A Co-for-Ru substitution (Co_Ru) in ThRu₂ [I4₁/amd] ((001)-oriented, in-plane biaxial strain of +1%, 1 of 16 sites doped) was studied in MACE-MPA-0 (machine-learned potential), where its substitutional energy equals 0.0 eV. Within DFT-r2SCAN, InSb2O4Cl [P4/mmm] is found to have a D_calc of 6.27 g/cc, an E_compound − E_competing phases of 17 meV per atom and a crystal binding energy relative to isolated atoms of 4.02 eV per atom. tsumoite (bismuth monotelluride) (biaxially strained by -1% in the (0001) plane) was studied in GFN1-xTB (tight binding), where its energy difference ΔE with respect to the unstrained lattice equals 0.985 meV per atom and its average in-plane stress (σxx + σyy)/2 (tensile > 0) equals -0.506 GPa. Within PET-OMAD-S (machine-learned potential), BaAlSiH [Cm] is found to have an isotropic shear modulus μ (Hill approximation) of 36.86 GPa, a VRH-averaged elastic modulus E of 88.44 GPa, a frequency of the highest optical mode at Γ in the computed cell of 1216 cm^-1, a VRH Poisson's ratio of 0.200, a polycrystalline longitudinal sound velocity of 4.991 km/s and a transverse elastic wave velocity in the polycrystal of 3.057 km/s. Within rev-vdW-DF2, a 2D sheet of SiH [P-3m1] (5-layer) is found to have a cleavage energy of 0.2 J/m^2. Measurements on NiCl2 (R-3m) find a volume of 20.31 Å³/atom (diffraction). Within r2SCAN+U+rVV10, NiCl₂ (nickel dichloride) [Imm2] is found to have a mean atomic volume of 19 Å³/atom. AcSiBr [P-3m1] (wavelength: 633, thickness: 10) was studied in DFT-PBE, where its minimum ħω_p over polarizations equals 0.14 eV, its reflectance at 633 nm equals 42 %, its localised surface plasmon Q factor (−ε1/ε2) for 633 nm light equals 0.00, its lightness L* equals 68, its red–green coordinate a* equals 0.00 and its b* (yellowness/blueness) equals 11. Within r2SCAN+rVV10, NaYb3N [P63/mmc] (remark: the magnetic order is undecided) is found to have a net magnetization of 0.1 μ_B/atom. V₂F₅ [C2/c] was studied in r2SCAN+U+rVV10, where its D_calc equals 3.93 g/cc, its E_compound − E_competing phases equals 23 meV per atom and its DOS at EF equals 0.46 per eV per atom. Cs₂LiSbS₄ [C2] was studied in DFT-PBE, where its D_calc equals 3.13 g/cc, its E_compound − E_competing phases equals 0 meV per atom and its crystal binding energy relative to isolated atoms equals 3.16 eV per atom. Ba₄GeTe₂ [I-42d] was studied in DFT-HSE06, where its theoretical minimum vertical gap between the valence and conduction bands equals 1.05 eV. Within DFT-PBEsol, Y₂Al [Pnma] is found to have a mean atomic volume of 26 Å³/atom. Within DFT-HSE06, MgZn₂O₃ [Cmc2₁] is found to have a mean atomic volume of 12 Å³/atom. Within DFT-r2SCAN, LiAgCoF₆ [C2/c] is found to have a D_calc of 4.64 g/cc, an E_compound − E_competing phases of 1 meV per atom and a crystal binding energy relative to isolated atoms of 3.73 eV per atom. In experiments on unstrained KTaO3 (Pm-3m), the smallest direct gap is 4.15 eV (295 K, spectroscopic ellipsometry). Within GW (G0W0@PBEsol), cubic perovskite potassium tantalum oxide (biaxially strained by -3.6% in the (001) plane) is found to have a theoretical minimum direct band gap of 4.125 eV. Within vdW-DF-cx, γ-TiAl [P4/mmm] (at 2 GPa) is found to have a mean atomic volume of 16 Å³/atom. Within DFT-HSE06, Hf₂GeO₆ [C2/c] is found to have a ΔEf of -3.0 eV per atom. Within r2SCAN+U+rVV10, WI₂Cl₂ [C2/m] is found to have a mean atomic volume of 31 Å³/atom. Within DFT-r2SCAN, La₂Co₂O₅ [Ima2] is found to have a maximum magnetic moment on an individual atom of 2.37 μB, a spontaneous magnetization of 0.00 T and an energy gain of the FM state over the most stable alternative spin configuration of -87 meV per magnetic atom. When GaP (F-43m) is measured, the smallest direct gap is 2.9 eV (300 K). Within G0W0@r2SCAN, cubic gallium(III) phosphide (start: r²SCAN) is found to have a minimum over k of Ec(k) − Ev(k) in r2SCAN-based G0W0 of 2.90 eV and a minimum direct gap minus fundamental gap from G0W0 on top of r2SCAN of 0.48 eV. Within DFT (LDA), A15 V₃Co (remark: doubtful) is found to have an average DOS within approximately ±0.2 eV of the Fermi level of 0.779 states/eV per atom. KBaScGe2O7 [P-1] was studied in DFT-r2SCAN, where its mean atomic volume equals 15 Å³/atom. Within PET-OMAD-S (machine-learned potential), NaLaS₂ (sodium lanthanum disulfide) [R-3m] is found to have a mean atomic volume of 25 Å³/atom. Within DFT-PBEsol, NiAs-type PtSn is found to have a Debye temperature from elastic constants of 236.1 K.